When PbGdF5 (space group C2/c) is calculated with DFT (r2SCAN), the opposite-spin valence band edge below the VBM is 0.07 eV and the spin splitting between the conduction band edges is 0.06 eV.
When Ba3SrTaNbO9 (space group P3m1) (+1% biaxial strain in the (0001) plane) is calculated with DFT (PBEsol), the calculated smallest direct gap is 3.186 eV.
We ran r2SCAN+U on pyrochlore-type tungsten trioxide and found that its density ρ is 5.72 g cm⁻³ and its energy relative to competing phases is 46 meV per atom. Experiment gives WO3 (P21/c) a density of 7.16 g/cm³ (crystalline, approximate).
We ran hybrid DFT (HSE06) on the point defect Oᵢ in C-type lutetium pyrosilicate and found that its (+/2+) level relative to the valence band maximum is 0.10 eV, its (+/2+) level's depth below the conduction band minimum is 6.44 eV, its (0/+) level relative to the valence band maximum is 1.37 eV, its donor ionization energy (0/+) is 5.16 eV, its (2-/0) level relative to the valence band maximum is 2.73 eV and its (2-/0) level's depth below the conduction band minimum is 3.81 eV.
When the point defect N_O in Ba₄RhSbO₈ (space group Cmmm) (8o position, fractional coordinates 0.25, 0, 0.26) is calculated with r2SCAN with HSE06 band edges, the free-to-bound emission linewidth at 300 K (hole capture in charge state -1) is 0.47 eV.
We ran DFT (r2SCAN) on La₈Ir₃PtAu₄ (space group R3̄m) and found that its width of the hyperbolic region is 0.00 eV and its avg. Im ε_inter for λ from 800 to 2500 nm is 25.
We ran r2SCAN+rVV10 on a randomly substituted solid solution of WTe₀.₇₂₇S₁.₂₇₃ (space group R3m) and found that its volume per atom is 22 A^3/atom.
We ran r2SCAN+rVV10 on Cs₂RbLaBr₆ (space group P2₁/c) and found that its absolute value of eQV_zz/h at the rubidium nucleus is 5.24 MHz, its maximum rubidium nuclear quadrupole resonance (NQR) frequency is 2.62 MHz, its EFG V_zz (La) is 1.78 ×10²¹ V/m², its EFG asymmetry parameter η at the La site is 0.15, its absolute value of eQV_zz/h at the lanthanum nucleus is 8.85 MHz and its maximum lanthanum nuclear quadrupole resonance (NQR) frequency is 1.89 MHz.
When CaSnSiO₅ (space group C2/c) is calculated with a hybrid's calculation of manganese's light (HSE06 ΔSCF on r2SCAN+U's structure, scaled to measurement), the emission energy E_em of Mn²⁺ is 2.068 eV.
When ZrRhCuSi₂ (space group I4̄m2) is calculated with hybrid DFT (HSE06) (remark: doubtful: it includes the strain energy of another functional's geometry), the ΔE_f is -0.9 eV per atom.
When the (10-10) surface of Fe7Co2 (space group P-3m1) (10.3 Å film) is calculated with hybrid DFT (HSE06), the calculated bandgap is 0.0 eV.
When the (0001) surface of Ba3Ta6Si4O26 (space group P-62m) (ending in 6 O over 3 Ta, from the bulk band edges) is calculated with DFT (r2SCAN), the E_vac − E_VBM is 8.4 eV.
When C₃H₃AgN₂O₃S (space group P2₁/c) is calculated with r2SCAN+rVV10, the shear elastic modulus is 10.9 GPa, the Young's modulus (Y) is 29.7 GPa, the Poisson's coefficient ν is 0.36, the density ρ is 3.08 g cm⁻³, the bulk modulus is 24.9 GPa and the universal anisotropy index A^U is 7.9.
When filled skutterudite LaRu₄Sb₁₂ is calculated with HSE06+D3, the bulk modulus is 126 GPa. Measurements on it find a bulk modulus of 98 GPa (filled skutterudite).
We ran r2SCAN+SOC on the neutral point defect Rh_Cu (site 3 of 3) in Rh₃Cu₅ (space group R3̄m) (supercell of 32 atoms) and found that its N(E) within ~0.4 eV of E_F is 0.962 states/eV per atom.
When HfZrMoGa (space group P4mm) is calculated with SevenNet-0 (machine-learned potential), the volume per atom is 19 A^3/atom.
We ran r2SCAN+rVV10 on chalcopyrite CuBS₂ and found that its density ρ is 4.12 g cm⁻³, its energy relative to competing phases is -23 meV per atom and its cohesive energy E_c is 4.61 eV per atom.
We ran DFT (r2SCAN) on MnFeOsIr (space group P2₁/m) and found that its volume per atom is 13 A^3/atom.
We ran DFT (r2SCAN) on CaRh12B6 (space group R-3m) and found that its EFG V_zz (Ca) is -1.43 ×10²¹ V/m², its EFG asymmetry parameter η at the Ca site is 0.00, its absolute value of eQV_zz/h at the calcium nucleus is 1.41 MHz, its maximum calcium nuclear quadrupole resonance (NQR) frequency is 0.303 MHz, its EFG V_zz (B) is 0.61 ×10²¹ V/m² and its EFG asymmetry parameter η at the B site is 0.76.
When MoPt₄ (space group I4/m) (biaxially strained by -1% in the (001) plane) is calculated with DFT (PBEsol) (remark: without LO-TO splitting), the maximum zone-center phonon frequency (no LO-TO splitting) is 184 1/cm.
When Cs₂RbBiF₆ (space group Fm3̄m) is calculated with r2SCAN shifted to the HSE06 gap + SOC, the photon energy hν at the 10 per micron onset of direct absorption is 5.35 eV, the optical absorption coefficient for vertical transitions at a wavelength of 589 nm is 0.00 per μm and the photovoltaic efficiency limit of a 0.5 μm film from direct optical transitions is 0.0 %.
We ran hybrid DFT (HSE06) on the V_Si-P_Si associate in 4H-silicon carbide (space group P6₃mc) (remark: P_Si–v_Si can rearrange into a lower defect; v_Si can rearrange into a lower defect) and found that its binding energy of the complex (positive = bound) for P_Si• + V_Si′ → (P_Si-V_Si)× is 0.59 eV, its binding energy of the complex (positive = bound) for P_Si• + V_Si′′ → (P_Si-V_Si)′ is 1.26 eV and its binding energy of the complex (positive = bound) for P_Si• + V_Si′′′ → (P_Si-V_Si)′′ is 1.63 eV.
When the point defect Ba_Sn in Ba₁₃Sn₈Si₆As₂₂ (space group I4̄2m) (at the chemical potential limit most favorable to the defect) is calculated with r2SCAN+rVV10 with HSE06 band edges, the midgap formation energy is 0.93 eV.
When Y₃Ag₂Zn₄ (space group C2/m) is calculated with DFT (r2SCAN), the EFG V_zz (Ag) is 14.3 ×10²¹ V/m² and the EFG asymmetry parameter η at the Ag site is 0.05.